Computed values

1. Rb2InAlS4 in P2/m: HSE06 calculated lowest direct bandgap 3.047 eV
2. stannite Cu2ZnSiTe4: DD-r2SCANH calculated lowest direct bandgap 1.056 eV [measured: band gap = 1.47 eV (stannite, 300 K, direct)]
3. K2AgSbO4 in I-4, (001) biaxial strain, ε = -1%: HSE06 calculated lowest direct bandgap 2.545 eV, strain energy per atom 0.406 meV/atom, average in-plane normal stress (+ tensile, − compressive) -0.305 GPa
4. wurtzite ZnTe, [11-20] axis strained uniaxially by +1.5%: LDA calculated lowest direct bandgap 1.309 eV [measured: ZnTe (P63mc): band gap = 2.3 eV (nanostructure, micro-photoluminescence of single nanowires at room temperature)]